Simulation summary

AgNaCdSiS4 [I-4] by PBEsol => mean atomic volume 22.6 Å^3/atom
gallium germanium telluride (GaGeTe) [R-3m, no. 166] by r2SCAN + SOC (remark: The undoped crystal's own electrons and holes change the coefficient by 10 μV/K or more up to 10¹⁸ per cm³ at 600 K and up to 10¹⁹ at 900 K, and the second set's often at heavier doping and lower temperature too. Those values, of which some even have their sign reversed, hang on the gap, and on giving electrons and holes the same relaxation time. r2SCAN usually makes a gap too narrow. HSE06 gives these bands a gap of 0.80 eV) => intrinsic Seebeck coefficient at 300 K with DOS scattering 498 μV/K, intrinsic Seebeck coefficient at 600 K with DOS scattering 268 μV/K, intrinsic Seebeck coefficient at 900 K with DOS scattering 164 μV/K
BaCaZnSe3 [Cmcm, no. 63], neutral missing Ca atom, 36-atom cell by r2SCAN+D3(BJ) (remark: doubtful: the moment doesn't fit the electron count, so bands are partly filled on this k-mesh) => net spin magnetic moment per cell 1.778 μB, largest atomic spin magnetic moment 0.185 μB
Ba2InSn3 [Fmmm, no. 69] by r²SCAN => Re εr at 633 nm wavelength 1.6, imaginary part of the dielectric constant at a wavelength of 633 nm 17
LiVF3 [R3c, no. 161] by r2SCAN+U shifted to the HSE06 gap => refractive index at 589 nm (E ⊥ c) 1.51, index of refraction for c-polarized light (589 nm) 1.52
CaPtGa2Al [Imm2, no. 44] by r²SCAN => dNN(Pt–Al) 2.48 Å, dNN(Pt–Ga) 2.48 Å, dNN(Ca–Ga) 3.17 Å
TlBiVBr6 [P-31c, no. 163] by r2SCAN+U+rVV10 => magnitude of the spin contribution to the vanadium magnetic moment in the presence of SOC 2.58 μB
La3AuSnSe7 [P63, no. 173] by r2SCAN+rVV10 shifted to the HSE06 gap => long-wavelength index of refraction 2.85, electronic part of the relative permittivity (εel) 8.13, real refractive index (589 nm) 3.18, optical birefringence (λ → ∞) 0.078, refractive-index anisotropy at 589 nm 0.091, direct absorption edge (α = 1 μm⁻¹) 2.48 eV
Sr2YRh4Sb3 [P-4m2] by r²SCAN => Sr 4d PDOS at EF (states/eV/Sr atom) 0.33, Y 4d PDOS at EF (states/eV/Y atom) 0.40, Rh 4d PDOS at EF (states/eV/Rh atom) 0.53, Sb 5s PDOS at EF (states/eV/Sb atom) 0.023, Sb 5p PDOS at EF (states/eV/Sb atom) 0.36
Na3TbMo2O6 [C2/m, no. 12] by r2SCAN+U => C46 4.2 GPa
Pd4InGaAl4 [C2/m, no. 12], at 9 GPa by HSE06 => calculated bandgap 0.00 eV
Sr3Al2Ge4 [C2/m], electrons by HSE06 + SOC => S (300 K, doping 1e+18 cm⁻³) -2 μV/K, S (300 K, doping 1e+19 cm⁻³) -36 μV/K, S (300 K, doping 1e+20 cm⁻³) -55 μV/K, S (300 K, doping 1e+21 cm⁻³) -44 μV/K
Ag2CdSnS4 [Pc, no. 7], H at an interstitial site by r2SCAN+rVV10 with HSE06 band edges => ε(+1/−1) − Ev 1.29 eV, Ec − ε(+1/−1) 0.29 eV
Ba4Mo2ReO12 [R-3m, no. 166] by r²SCAN => mean atomic volume 13.9 Å^3/atom
Ti2ZnGa [P4/mmm] by r²SCAN => crystallographic density Dx 6.17 g cm⁻³
nickel(II) telluride (NiTe) [R-3m, no. 166], +2% uniaxial strain along [1-100], other dimensions held by r2SCAN+D3(BJ) => average nearest-neighbor distance 2.477 Å, shortest Te–X distance (X in the first shell) 2.477 Å, maximum distance from Te to its first-shell neighbors 2.505 Å
Na4Y3SbTe8 [R-3m, no. 166] by r2SCAN+rVV10 => average net Bader charge per Na atom 0.85 e, average net Bader charge per Y atom 1.87 e, average net Bader charge per Sb atom 0.76 e, average net Bader charge per Te atom -1.22 e
C12H11ClN4O2 [P-1, no. 2] by HSE06 => calculated direct gap Eg^dir 3.69 eV, calculated fundamental gap including spin–orbit effects 3.69 eV
Si40.9O13.6N45.5 glass by r2SCAN+rVV10 (remark: a learned potential made the glass; this method failed its lab check; its conductivities tend to be low) => kAF (T = 600 K) 1.73 W/(m K)
In2SnO5 [P-1, no. 2] by r2SCAN+rVV10 => crystallographic density Dx 7.22 g cm⁻³, decomposition energy (negative if stable) 63 meV/atom, cohesive energy Ec 4.74 eV atom⁻¹
NiAs-type ScTe [P63/mmc], spin-orbit: if heavy by the bands' velocities (r2SCAN, with PBEsol's spin-orbit correction) => plasma frequency (r2SCAN, with any SOC correction) 3.12 eV
SrPt2InSn [P21/m, no. 11] by r²SCAN => zz component of the Sr electric-field-gradient tensor in its principal axis system 3.06 ×10²¹ V/m², Sr-site field-gradient asymmetry parameter 0.71, absolute value of the nuclear quadrupole coupling constant of strontium 22.5 MHz, highest Sr NQR frequency 3.60 MHz, zz component of the In electric-field-gradient tensor in its principal axis system 1.08 ×10²¹ V/m², In-site field-gradient asymmetry parameter 0.83
DyErY2N4 [P2/m, no. 10] by r2SCAN shifted to the HSE06 gap (remark: 4f levels left out) => calculated offset of the absorption onset above the band gap 0.36 eV, direct absorption edge (α = 10 μm⁻¹) 1.52 eV, direct contribution to the absorption coefficient at 589 nm 20 per μm, theoretical maximum power conversion efficiency of a 0.5 μm thick solar cell from direct absorption 22.4 %
La4Ir2F [Fd-3m] by r²SCAN => average net Bader charge per La atom 1.26 e, average net Bader charge per Ir atom -2.04 e, average net Bader charge per F atom -0.93 e
Sc3HfAl2C2 [P3m1, no. 156], on the lattice of Sc3HfSn2C2 by HSE06 => DOS within ~0.2 eV of EF 0.386 states/eV per atom
LiScBr4 [P2/m, no. 10] by r2SCAN+D3(BJ) => formation enthalpy -2.07 eV atom⁻¹
Cu2Zn4Al [Cmmm, no. 65] by r²SCAN => maximum ρλ over the transport axes 14.0 ×10⁻¹⁶ Ω m²
tetragonal germanium dioxide by PET-OMat-S+D3(BJ) (machine-learned potential) => mean atomic volume 9.6 Å^3/atom; vs lab value: volume = 9.21 Å³/atom (diffraction)
Rb5LiNiSi2O8 [C2/c, no. 15] by r2SCAN+U (remark: without LO-TO splitting) => ω_max(Γ) 965 cm⁻¹
TaNb14Ru [P4/mmm, no. 123] by r²SCAN => optical reflectivity R at 450 nm 59 %, optical reflectivity R at 550 nm 60 %, optical reflectivity R at 633 nm 60 %, optical reflectivity R at 650 nm 60 %
Zn3Te2Se [Immm] by r2SCAN+SOC => mean atomic volume 22.0 Å^3/atom
YbOs2Si2 [I4/mmm, no. 139] by r²SCAN => crystallographic density Dx 12.2 g cm⁻³